| Formula | Symmetry | experiment | Method | Result |
|---|---|---|---|---|
| β-Na₃PS₄ | - | Na3PS4 (P-421c): band gap = 4.05 eV (powder, UV-vis diffuse reflectance) | HSE06 hybrid DFT | calculated lowest direct bandgap 3.33 eV |
| alpha-SrUO₄ | - | - | HSE06 hybrid DFT | calculated lowest direct bandgap 3.93 eV |
| Ba₃TaVO₈ | P-3 | - | HSE06 hybrid DFT | calculated lowest direct bandgap 4.64 eV |
| vacancy-ordered double perovskite Tl₂ZrCl₆ | - | - | HSE06 hybrid DFT | calculated lowest direct bandgap 4.69 eV |
| InRh(BO₃)₂ | R-3 | - | HSE06 hybrid DFT | calculated lowest direct bandgap 4.13 eV |
| ThOF₂ | Pnma | ThOF2 (phase not stated): density = 9.1 g/cm³ | r2SCANh | calculated lowest direct bandgap 6.57 eV; ρ 8.53 g/cc |
| CsAgCl2 | Cmcm | - | HSE06 hybrid DFT | calculated lowest direct bandgap 4.18 eV |
| NaLi₃SrP₂ | R3m | - | HSE06 hybrid DFT | calculated lowest direct bandgap 2.10 eV |
| CaAl₂SiO₆ | P2₁/c | - | r2SCAN meta-GGA | calculated lowest direct bandgap 5.74 eV |
| LiBaBr₃ | Cmcm | - | r2SCAN+rVV10 | calculated lowest direct bandgap 4.75 eV |
| α-NaFeO2-type KBiS₂ | - | KBiS2 (alloy, Fm-3m): band gap = 1.23 eV (diffuse reflectance) | r2SCAN meta-GGA | calculated lowest direct bandgap 2.10 eV |
| RaTeI | P4bm | - | HSE06 hybrid DFT | calculated lowest direct bandgap 1.49 eV |
| K₄LiNb₃O₁₀ | P6₃mc | - | HSE06 hybrid DFT | calculated lowest direct bandgap 4.38 eV |
| CuAlGeSiAs₄ | I-4 | - | HSE06 hybrid DFT | calculated lowest direct bandgap 1.50 eV |
| rutile HfO2 | P42/mnm | HfO2 (phase not stated): smallest direct gap = 5.9 eV; HfO2 (tetragonal, P42/nmc): density = 10.1 g/cm³ | HSE06 hybrid DFT | calculated lowest direct bandgap 5.65 eV; ρ 9.26 g/cc |
| TlAl₅Cr₂O₁₂ | R-3 | - | r2SCAN+rVV10 | calculated lowest direct bandgap 0.40 eV |